## tetragonal ordered Mg0.5Cd0.5Te (space group I-42d, #122), (001) surface plane, terminated by Mg (out of MgCd) over 2 Te and, on the other side, terminated by Cd (out of MgCd) over 2 Te
r2SCAN+rVV10 results
average surface energy of the two slab faces: 0.54 J m⁻²
energy of occupied surface states above the valence band maximum: 0.59 eV
average isotropic surface stress (positive = tensile): -0.2 N/m

## orthorhombic LaAu2In4 (space group Pnma, #62)
DFT-r2SCAN results
450 nm reflectance: 63 %
550 nm reflectance: 62 %
633 nm reflectance: 63 %
650 nm reflectance: 63 %

## trigonal Cr4Zn2CO (space group P-3m1, #164)
PBEsol+SOC results
remark: not the ground state; doubtful
computed E_g: 0.00 eV

## Mo3Si2 (space group P4/mbm)
DFT-HSE06 results
computed E_g: 0.00 eV

## tetragonal Ca2IrInN (space group P4/mmm, #123)
DFT-r2SCAN results
ε_2^inter(0.5 eV): 20
ε_2^inter(0.75 eV): 12
ε_2^inter(1 eV): 18
ε_2^inter(1.25 eV): 21
ε_2^inter(1.5 eV): 20
ε_2^inter(2 eV): 13

## Ba2HfTe2S2 (space group I4/mmm)
r2SCAN+SOC results
remark: The undoped crystal's own electrons and holes change the coefficient by 10 μV/K or more up to 10¹⁸ per cm³ at 300 K, up to 10¹⁹ at 600 K and up to 10²⁰ at 900 K, and the second set's often at heavier doping and lower temperature too. Those values, of which some even have their sign reversed, hang on the gap, and on giving electrons and holes the same relaxation time. r2SCAN usually makes a gap too narrow. HSE06 gives these bands a gap of 0.56 eV
undoped Seebeck coefficient at 300 K in the density-of-states scattering model: 139 uV/K
undoped Seebeck coefficient at 600 K in the density-of-states scattering model: -60 uV/K
undoped Seebeck coefficient at 900 K in the density-of-states scattering model: -124 uV/K

## orthorhombic trizirconium tetranitride, N_i defect
r2SCAN with HSE06 band edges results
remark: further charges may be stable
zero-phonon transition energy for electron capture by the q = 0 defect: 1.20 eV
reorganization energy for electron capture by the q = 0 defect: 0.52 eV
avg. phonon energy (e⁻ capture at q = 0): 68 meV
lower limit of the Huang-Rhys parameter for electron capture at q = 0: 7.6
classical CC-diagram barrier to nonradiative electron trapping by a defect of charge 0: 0.22 eV
emission maximum assuming radiative electron capture by a center of charge 0: 0.68 eV

## triclinic Al4S4BrClI2 (space group P1, #1)
vdW-DF2 results
E_form: -1.34 eV per atom

## monoclinic C8H6Cl4CuN4 (space group P21/c, #14)
r2SCAN+rVV10 results
Cu 3d PDOS per atom integrated over occupied states: 9.3
centroid of the occupied Cu 3d PDOS (E_VBM = 0): -2.17 eV
C 2p PDOS per atom integrated over occupied states: 2.4
centroid of the occupied C 2p PDOS (E_VBM = 0): -5.83 eV
N 2p PDOS per atom integrated over occupied states: 3.4
centroid of the occupied N 2p PDOS (E_VBM = 0): -5.00 eV

## rhombohedral Sr2CoReO6 (space group R-3, #148)
DFT-r2SCAN results
mean Co spin moment together with the spin it induces in its surroundings: 2 Bohr magnetons

## orthorhombic ordered SrSe0.25Te0.75 (space group Cmmm, #65)
TASK results
m_h* (harmonic average over directions): 0.476 mₑ

## cubic rubidium magnesium trichloride, (110) in-plane biaxial strain of +1%
DFT-PBEsol results
remark: without LO-TO splitting
top zone-centre optical mode: 274 cm^-1

## trigonal In8P4As3Sb (space group P3m1, #156)
GFN1-xTB (tight binding) results
remark: without LO-TO splitting
top zone-centre optical mode: 349 cm^-1

## cubic boron nitride
DFT-r2SCAN results
computed smallest direct gap: 9.58 eV
experiment: BN (hexagonal (layered), P63/mmc): smallest direct gap = 6.42 eV (film, 300 K, photocurrent excitation spectroscopy)

## Ca3Be2TiSi2As6O20 (space group P-3c1)
DFT-r2SCAN results
K_0: 66 GPa

## orthorhombic ZnTa2O6 (zinc tantalate) (space group Imm2, #44)
DFT-r2SCAN results
effective mass of electrons: 0.85 mₑ

## cubic Hf6Cu7Zn16 (space group Fm-3m, #225)
DFT-r2SCAN results
spectral position of the reflectivity minimum: 550 nm
reflectivity at the bottom of the spectral dip: 54 %

## orthorhombic Cr3AlB4 (space group Pmmm, #47)
DFT-r2SCAN results
stiffness coefficient c11: 426 GPa
stiffness coefficient c12: 89.4 GPa
stiffness coefficient c13: 93.5 GPa
stiffness coefficient c22: 552 GPa
stiffness coefficient c23: 97.6 GPa
stiffness coefficient c33: 480 GPa

## rhombohedral MgNiO2 (space group R-3m, #166)
r2SCAN+U results
avg. Bader vol. (Mg): 4.4 Å³
avg. Bader vol. (Ni): 8.5 Å³
avg. Bader vol. (O): 12.0 Å³

## monoclinic Sc4OsCl4 (space group C2/c, #15), n-type carriers
r2SCAN+SOC results
remark: The undoped crystal's own electrons and holes change the coefficient by 10 μV/K or more up to 10¹⁹ per cm³ at 600 K and up to 10²⁰ at 900 K, and the second set's often at heavier doping and lower temperature too. Those values, of which some even have their sign reversed, hang on the gap, and on giving electrons and holes the same relaxation time. r2SCAN usually makes a gap too narrow. HSE06 gives these bands a gap of 1.30 eV; The electrons are so heavy that they may hop rather than move in bands, which the calculation assumes
Seebeck coefficient at 600 K and a carrier concentration of 1e+19 cm⁻³: -574 uV/K
Seebeck coefficient at 600 K and a carrier concentration of 1e+20 cm⁻³: -398 uV/K
Seebeck coefficient at 600 K and a carrier concentration of 1e+21 cm⁻³: -202 uV/K

## Cr3Rh3Ir2 (space group Immm)
DFT-r2SCAN results
spectral position of the reflectivity minimum: 510 nm
reflectivity at the bottom of the spectral dip: 62 %

## monoclinic Cu2CdSiTeSe3 (space group Cm, #8), copper hopping between interstitial positions, ion charge: 1, path: the easiest
HSE06 on a learned potential's paths results
diffusion energy barrier: 0.20 eV

## Ni(111)/Sc2Si2O7(110) stack
r2SCAN+rVV10 results
vertical distance across the interface: 2.03 angstrom

## cubic K4Mg3MnF12 (space group Im-3m, #229)
r2SCAN+U results
E_form: -3.45 eV per atom

## tetragonal AlVAsO6 (space group P42nm, #102), at T = 600 K
r2SCAN+U results
3rd-order/2nd-order force ratio in percent for thermal displacements with classical statistics: 16
percentage of the inverse lifetime of heat-carrying phonons due to four-phonon collisions: 5
coherence contribution to lattice thermal conductivity in percent: 10

## monoclinic CuOsBr6 (space group C2/m, #12)
r2SCAN+U+rVV10 results
shortest Cu–Br bond length: 2.42 angstrom
shortest Os–Br bond length: 2.42 angstrom

## LiRhO2(0001) covered by Au(111)
r2SCAN+rVV10 results
remark: this method failed a lab check: work of separation
ideal work of separation: 0.894 J m⁻²

## melt-quenched amorphous TiO2, Ir_Ti defect
DFT-HSE06 results
remark: this method failed its lab check; a learned potential made the glass
standard deviation of the (+1/0) charge transition level above the VBM across sites: 0.17 eV
standard deviation of the (0/-1) charge transition level above the VBM across sites: 0.16 eV
standard deviation of the (-1/-2) charge transition level above the VBM across sites: 0.39 eV
standard deviation of the (-2/-3) charge transition level above the VBM across sites: 0.24 eV
standard deviation of the (-1/-3) charge transition level above the VBM across sites: 0.29 eV

## orthorhombic SrRh2Al3 (space group Cmcm, #63)
DFT-r2SCAN results
Rh 4d PDOS per atom integrated over occupied states: 8.6
barycentre of the filled part of the Rh 4d band referenced to the Fermi energy: -2.77 eV
Al 3p PDOS per atom integrated over occupied states: 2.2
barycentre of the filled part of the Al 3p band referenced to the Fermi energy: -3.00 eV

## tetragonal CuGa3As2Te2 (space group P-4m2, #115), N_Te defect
r2SCAN+rVV10 with HSE06 band edges results
(-/0) acceptor level above the valence band: 0.04 eV
(-/0) acceptor level below the conduction band: 0.90 eV

## tetragonal Fe2CoAl4 (space group I4/mmm, #139)
DFT-r2SCAN results
stiffness coefficient c11: 160 GPa
stiffness coefficient c12: 87.1 GPa
stiffness coefficient c13: 73.9 GPa
stiffness coefficient c33: 239 GPa
stiffness coefficient c44: 101 GPa
stiffness coefficient c66: 125 GPa

## monoclinic La2AuIn2 (space group C2/m, #12)
DFT-r2SCAN results
ε_2^inter(0.5 eV): 53
ε_2^inter(0.75 eV): 39
ε_2^inter(1 eV): 29
ε_2^inter(1.25 eV): 23
ε_2^inter(1.5 eV): 20
ε_2^inter(2 eV): 19